Simulation summary

crystal; space group; system; functional; remark; result; expt.
BaZn2As2; Fddd, #70; -; r²SCAN; -; r2SCAN-calculated gap in the absence of spin-orbit effects 0.46 eV; BaZn2As2 (tetragonal ThCr2Si2-type (beta), I4/mmm): band gap = 0.23 eV (ceramic, four-probe dc conductivity)
YbRh3B2; P6/mmm, #191; -; r²SCAN; -; "average net Bader charge per Yb atom 1.42 e; average net Bader charge per Rh atom -0.44 e; average net Bader charge per B atom -0.05 e"; -
NiPtAl2; P4/mmm, #123; -; r²SCAN; -; "principal component of the electric field gradient at the nickel site -0.02 ×10²¹ V/m²; principal component of the electric field gradient at the aluminum site -0.12 ×10²¹ V/m²; EFG asymmetry (Al) 0.00; magnitude of the Al quadrupole coupling constant 0.426 MHz; highest zero-field quadrupole resonance frequency of the Al nuclei 0.128 MHz"; -
FeTa2Se5; Cmcm, #63; -; r²SCAN+rVV10; -; "shear elastic modulus 20.7 GPa; Young's modulus 52.2 GPa; ν 0.26; crystal density 7.59 g/cc; bulk modulus (K) 31.3 GPa; universal anisotropic index 4.9"; -
FrScO2; P6_3/mmc, #194; -; PBEsol; -; "C13 35.22 GPa; C33 191.8 GPa; C44 26.64 GPa; νH 0.285; polycrystalline longitudinal elastic wave velocity vl 4.731 km/s; vt (polycrystal) 2.594 km/s"; -
K3BAs2; C2/c, #15; Ba_K, 8f site at (0.2, 0.45, 0.98); r²SCAN+rVV10 with HSE06 band edges; further charges may be stable; "N_unpaired (q = +1) 0.00; N_unpaired (q = 0) 1"; -
C15 CaIr2; Fd-3m; -; r²SCAN; -; magnetic moment per atom 0.15 Bohr magnetons per atom; -
monolayer GaSe on Tl(0001); -; -; r²SCAN+rVV10; -; "Wad (unrelaxed) 0.345 J m⁻²; vertical distance between the monolayer and the surface 3.26 Å; contact work function 3.56 eV; sheet-induced vacuum level shift 0.236 eV"; -
monoclinic zirconium(IV) oxide; P2_1/c, #14; Al_Zr-Sr_Zr pair; HSE06; "the host may rearrange around Al_Zr–Sr_Zr(0); the host may rearrange around Al_Zr–Sr_Zr(-1)"; "charge-state transition level (0/-) referenced to the VBM 0.61 eV; charge-state transition level (0/-) under the CBM 4.60 eV"; -
Ge4As2Te7(0001) [R-3m]/Cr2O3(0001) [R-3c] heterojunction; -; -; r²SCAN+rVV10 with HSE06 band edges; -; "VBM of the film relative to the substrate 1.94 eV; CBM of the film relative to the substrate -2.44 eV"; -
PdF4; Fdd2; (010) surface, ending in half a plane of F over half a plane of F and Pd, from the bulk band edges; r²SCAN; The electron affinity lies outside the usual range, so it may be wrong; VBM depth below vacuum 10.94 eV; -
BaO (baria); P6_3/mmc, #194; valence-band holes; r²SCAN + SOC; -; "(PF/τ)_max (300 K) 22 ×10¹⁰ W/(m K² s); (PF/τ)_max (600 K) 55 ×10¹⁰ W/(m K² s); (PF/τ)_max (900 K) 79 ×10¹⁰ W/(m K² s)"; -